Computed values

We ran HSE06 hybrid DFT on the Fe_In defect (next to 4 As) in In6As5Sb (space group C2) (1 in 24) and found that its calculated maximum gap around the Fermi energy is 0.762 eV, its total magnetic moment per cell is 5 μB and its maximum site-projected spin moment is 3.667 μB.
When the Rb_Ba defect in BaCu3O4 (space group Cmmm) (1 in 4) is calculated with HSE06 hybrid DFT (remark: doubtful), the calculated maximum gap around the Fermi energy is 1.986 eV, the calculated energy separation between the highest filled and lowest empty states is 0.000 eV, the total magnetic moment per cell is 3 μB and the maximum site-projected spin moment is 0.625 μB.
We ran HSE06 hybrid DFT on HP3-silicon(IV) sulfide and found that its calculated maximum gap around the Fermi energy is 4.227 eV and its calculated energy separation between the highest filled and lowest empty states is 4.227 eV.
We ran PBEsol+D3(BJ) on the Ag_Si defect (site 1 of 2) in SiSe2 (silicon(IV) selenide) (space group P2_1/c) (12.5% Ag) and found that its calculated maximum gap around the Fermi energy is 0.869 eV and its calculated energy separation between the highest filled and lowest empty states is 0.000 eV. As measured, undoped SiSe2 (phase not stated) has a band gap of 2.4 eV.
When the Sn_As defect in chalcopyrite magnesium silicon arsenide (1 in 32) is calculated with HSEsol, the calculated maximum gap around the Fermi energy is 0.898 eV, the calculated energy separation between the highest filled and lowest empty states is 0.898 eV, the total magnetic moment per cell is 1 μB and the maximum site-projected spin moment is 0.295 μB. As measured, undoped MgSiAs2 (I-42d) has a band gap of 1.83 eV.
We ran M05 on InGa5P6 (space group P2) and found that its calculated maximum gap around the Fermi energy is 2.954 eV and its calculated energy separation between the highest filled and lowest empty states is 2.954 eV.
We ran RS-DDH on the Au_Fe defect in Cs4FeO3 (space group P-1) (1 in 4) and found that its calculated maximum gap around the Fermi energy is 2.271 eV, its calculated energy separation between the highest filled and lowest empty states is 2.271 eV, its total magnetic moment per cell is 11 μB and its maximum site-projected spin moment is 3.568 μB.